formula, symmetry, system, experimental value, theory, remark, result
Mg5Zn, Pmma, -, -, HSE12s, -, theoretical energy gap 0.00 eV
Zn2Cr3O8, P63mc, -, -, r2SCAN+U, -, Curie transition temperature 155 K; mean-field estimate of the ordering temperature 331 K; Weiss temperature θW 331 K; spin-wave bandwidth 126 meV; magnon stiffness 98 meV Å²; Aex 1.7 pJ/m
CsRuIO6, P312, -, -, r²SCAN, -, net spin moment 0.22 μ_B/atom
Mg2MnPuO6, R3, -, -, r2SCAN+U, -, ΔEf -2.76 eV atom⁻¹
InF2, C2/c, -, -, r²SCAN, -, "In rms displacement from equilibrium along a, ⟨u_a²⟩^(1/2), at 298 K 0.127 Å; root-mean-square displacement of indium atoms along b at 298 K 0.113 Å; rms vibrational amplitude of indium in the c direction at 298 K 0.141 Å; F rms displacement from equilibrium along a, ⟨u_a²⟩^(1/2), at 298 K 0.141 Å; root-mean-square displacement of fluorine atoms along b at 298 K 0.144 Å; rms vibrational amplitude of fluorine in the c direction at 298 K 0.147 Å"
Cs3ScPu2Te6, C2/m, -, -, r2SCAN+rVV10, -, magnitude of the spin contribution to the plutonium magnetic moment in the presence of SOC 4.79 μ_B
Ag2SnTe3(010) surface, Imm2, "AgTe-terminated, with SnTe beneath", -, r2SCAN+rVV10, -, work function Φ 4.82 eV
LaGa3Al4O12, Cm, -, -, HSE, -, average volume per atom 11.6 Å³ per atom
Nb4As3, Cmcm, -, volume = 17.33 Å³/atom (diffraction), r²SCAN, -, average volume per atom 17.5 Å³ per atom
CuGaTeSe(011) surface, I212121, "Cu-terminated, with Te beneath, from the bulk band edges", -, r2SCAN+rVV10, -, surface electron affinity χ 4.29 eV
Cr3Se4, R-3, -, -, PBEsol+DMFT, -, highest long-lived on-site d-electron moment in the paramagnetic (PM) phase 0.404 μ_B; maximum equal-time d-shell moment 1.992 μ_B; quasiparticle mass enhancement factor m*/mb 1.395
MgZn2As2, P-3m1, -, -, PET-OMat-S (machine-learned potential), -, bulk modulus 55 GPa
Y3Pt2Si3, Cmcm, -, -, r²SCAN, -, "resistivity × MFP, worst axis 57.2 ×10⁻¹⁶ Ω m²"
Si(110)/TiSi(010) heterointerface with Se atoms occupying Si sites, -, 0.8·10¹⁴ at./cm², -, r²SCAN, the contact is strongly strained; an idealized interface; this method failed its lab check, dopant segregation energy (interface minus Si bulk) -2.36 eV; segregation energy from bulk TiSi -1.70 eV
Zr6In5Ga, Immm, -, -, r²SCAN, -, average volume per atom 21.4 Å³ per atom
Ta3VRu2, P4/mmm, -, -, r²SCAN, -, stiffness coefficient c11 402 GPa; stiffness coefficient c12 181 GPa; stiffness coefficient c13 167 GPa; stiffness coefficient c33 410 GPa; stiffness coefficient c44 86.3 GPa; stiffness coefficient c66 94.2 GPa